Simulation summary

With r²SCAN, we obtain for Mg4Mn3Ni6Sb7 (R3) a volume of 18.6 Å³/atom.

With GGA-PBEsol, we obtain for CaPbTi2S6 (P4/mmm) a volume of 20.6 Å³/atom.

With r²SCAN, we obtain for Li2MnF6 (I41/amd) a volume of 22.2 Å³/atom. Experiment gives Li2MnF6 (P-3m1) a volume of 10.44 Å³/atom (diffraction).

With r²SCAN, we obtain for SrPdTl2 (Cmcm) a volume of 25.8 Å³/atom. Experiment gives it a volume of 25.20 Å³/atom (273 K, diffraction).

With r²SCAN+rVV10, we obtain for FeCoPt2 (I-4m2) a volume of 13.5 Å³/atom.

With LDA, we obtain for CsCl-type CsI a volume of 43.4 Å³/atom. In the lab, it shows a volume of 47.62 Å³/atom (diffraction).

Calculations on CsCrCl3 (I4/mcm) with r²SCAN+U yield a volume of 26.9 Å³/atom. In experiments on CsCrCl3 (P63mc), the volume is 28.38 Å³/atom (diffraction).

Calculations on KIO2F2 (P-4) with r²SCAN yield a volume of 17.9 Å³/atom. In experiments on KIO2F2 (Pca21), the volume is 17.53 Å³/atom (diffraction).

With r²SCAN, we obtain for K2BeTiO4 (I-4) a volume of 14.0 Å³/atom.

Calculations on NaGd3As2S2 (R-3m) with r²SCAN+rVV10 yield a volume of 24.4 Å³/atom.

With GGA-PBEsol, we obtain for BaCu2Se2 (I4/mmm) (-1% equibiaxial strain in (001)) a volume of 20.4 Å³/atom. In experiments on unstrained BaCu2Se2 (I4/mmm), the volume is 21.52 Å³/atom (diffraction).

Calculations on CsLaCuTe3 (Cmcm) with r²SCAN+rVV10 yield a volume of 36.5 Å³/atom.

Calculations on BeC2N4H2 (Cc) with GGA-PBE yield a volume of 14.1 Å³/atom.

With r²SCAN+rVV10, we obtain for ThUO2N2 (R-3m) a volume of 13.3 Å³/atom.

With GGA-PBE, we obtain for SrLa2Au3Si3 (P-6m2) a volume of 24.0 Å³/atom.

Calculations on CsKV2S6 (P1) with r²SCAN yield a volume of 26.6 Å³/atom.